indium(III) selenide (In2Se3) in Cc, No. 9 by r²SCAN+rVV10 → bulk modulus B_0 28 GPa [lab value: In2Se3 (beta' (monoclinic, layered), C2/m): bulk modulus = 41.7 GPa (powder, synchrotron XRD in diamond anvil cell)]
half-Heusler lanthanum platinum bismuthide by GGA-PBEsol → speed of sound (longitudinal, polycrystalline) 3.517 km/s, S-wave velocity of the polycrystalline material 1.817 km/s, elastic Debye temperature θ_D 202.0 K